First-principles data

- magnesium hexafluorotitanate (P-31c, #163), -3% uniaxial strain along [0001]: GGA-PBEsol atomic volume 12.3 Å³/atom
- 8H-silicon carbide, +1.5% uniaxial strain along [1-100]: GGA-PBEsol atomic volume 10.4 Å³/atom; vs experiment: unstrained SiC (8-layer polytype, P63mc): volume 10.34 Å³/atom (diffraction)
- Ge1 Ni5 Si1 (P4/mmm, #123), +2% biaxial strain in the (110) plane: PET-OMat-S (machine-learned potential) atomic volume 12.1 Å³/atom
- NaSrI<sub>3</sub> (sodium strontium iodide) (R-3, #148): r²SCAN atomic volume 43.0 Å³/atom
- ordered In<sub>0.25</sub>Al<sub>0.75</sub>As (P-43m, #215): r2SCAN+D3(BJ) atomic volume 23.8 Å³/atom
- TiVN2 (Fd-3m): GGA-PBEsol atomic volume 8.8 Å³/atom
- ordered Zn<sub>0.5</sub>Hg<sub>0.5</sub>S<sub>0.25</sub>Se<sub>0.75</sub> (R3m, #160): PET-OMat-S (machine-learned potential) atomic volume 26.1 Å³/atom
- MgIn<sub>2</sub>ZrN<sub>4</sub> (magnesium indium zirconium nitride) (I-42m, #121): PET-OMat-S (machine-learned potential) atomic volume 15.3 Å³/atom
- Ni3Cd (Pmm2): DFT-LDA atomic volume 12.0 Å³/atom
- Mg3BN3 (P4/mmm), +0.5% uniaxial strain along [001]: HSE atomic volume 10.7 Å³/atom; vs experiment: unstrained Mg3BN3 (P63/mmc): volume 12.46 Å³/atom (diffraction)
- Sr-Mg-Ag-In compound SrMgAg<sub>2</sub>In<sub>2</sub> (P-3m1, #164): r²SCAN atomic volume 24.9 Å³/atom
- ordered CoGa<sub>0.5</sub>Al<sub>0.5</sub> (Fm-3m, #225): DFT-LDA atomic volume 11.1 Å³/atom
- As1 Se2 Tl1 (P2<sub>1</sub>/c, #14): GGA-PBEsol atomic volume 26.3 Å³/atom; vs experiment: volume 27.29 Å³/atom (293 K, diffraction)
- ordered Ge<sub>0.5</sub>Sn<sub>0.5</sub>PbC (P3m1, #156): DFT-LDA atomic volume 20.2 Å³/atom
- Ba<sub>2</sub>CaAl<sub>2</sub>As<sub>4</sub> (barium calcium aluminum arsenide) (C2/m, #12): r²SCAN atomic volume 27.1 Å³/atom
- Nb3TeCl7 (P3m1): SevenNet-l3i5+D3(BJ) (machine-learned potential) atomic volume 24.1 Å³/atom